Simulation summary

HSE06 with spin–orbit coupling predicts that BiCdSe2I (space group C2/m) has an undoped conductivity σ divided by scattering time τ at 900 K of 0.00060 ×10¹⁸ per Ω m s.
r²SCAN predicts that the (001) surface of TaW3 (space group Immm) (ending in 2 W over TaW and, on the other side, ending in TaW over 2 W) has an average surface energy of 3.37 J/m² and an average tensile surface stress (τ_11 + τ_22)/2 of 4.6 N/m.
r²SCAN+rVV10 gives the F-43m AlSb (110)/Fm-3m YN (100) interface an interface separation energy of 0.733 J/m², a d_min (film–substrate) of 1.92 angstrom and an interfacial dipole energy of 2.02 eV.
r²SCAN gives Zr6CoIn2 (space group P-62m) a net magnetization of 0.097 T and a degree of spin polarisation at the Fermi energy of -7 %.
r²SCAN+rVV10 predicts that NaBaBS3 (space group C2/m) has a V/N of 22.6 Å³ per atom.
r²SCAN gives BaRhGe2 (space group Cmcm) an ε_1 at 633 nm of -3.0 and an imaginary part of the dielectric function at 633 nm of 11.
r²SCAN predicts that SrPtSn (space group Pnma) has a shortest Pt–Sn distance of 2.76 angstrom and a shortest Sr–Pt distance of 3.16 angstrom.
r²SCAN predicts that AuCu2Sn4 (space group R-3m) has a V/N of 21.2 Å³ per atom.
HSE06 with spin–orbit coupling predicts that hole-type charge carriers in ordered Cd0.5Zn0.5Te0.5Se0.5 (space group I2_12_12_1) has a thermopower S with 1e+18 carriers/cm³ at 300 K of 416 μV K⁻¹, a thermopower S with 1e+19 carriers/cm³ at 300 K of 238 μV K⁻¹, a thermopower S with 1e+20 carriers/cm³ at 300 K of 112 μV K⁻¹ and a thermopower S with 1e+21 carriers/cm³ at 300 K of 35 μV K⁻¹.
r²SCAN shifted to the HSE06 gap predicts that RbGaBP2O8(OH) (space group P2_1/c) has a threshold energy for direct absorption of 1 per micrometer of 7.72 eV, a calculated onset–gap separation (E_onset − E_gap) of 0.81 eV, a threshold energy for direct absorption of 10 per micrometer of 8.57 eV, a direct absorption coefficient at 589 nm of 0.00 per μm and a theoretical maximum power conversion efficiency of a 0.5 μm thick solar cell from direct absorption of 0.0 %.
r²SCAN+rVV10 gives Na2PdBr6 (space group P21/c) a hole effective mass at 16° from the normal to the ab plane of 2.8 m0, a m_h* along b of 5.3 m0 and a hole band mass in a direction inclined at 16° to [100] of 8.9 m0.
r²SCAN predicts that Cu2Au6In (space group C2/m) has a density of electronic states at ε_F of 0.26 per eV per atom.
r²SCAN gives AuLiCuPSe4 (space group I-4) (+1.5% uniaxial strain along [001]) a V/N of 22.3 Å³ per atom.
r²SCAN gives Sc3PtCu2 (space group P-3m1) a position of the reflectivity dip of 450 nm and a reflectance at the dip of 25 %.
r²SCAN+U predicts that FeSbO4 (space group I-4m2) has a largest spin magnetic moment in an atom-centered sphere of 3.97 μB.
r²SCAN gives CuBS2 (space group I-42d) (sheared by +2.25% between the [110] and [001] axes) a calculated energy band gap of 1.96 eV. As measured, unstrained CuBS2 (I-42d) has a band gap of 3.61 eV (powder, UV-Vis diffuse reflectance).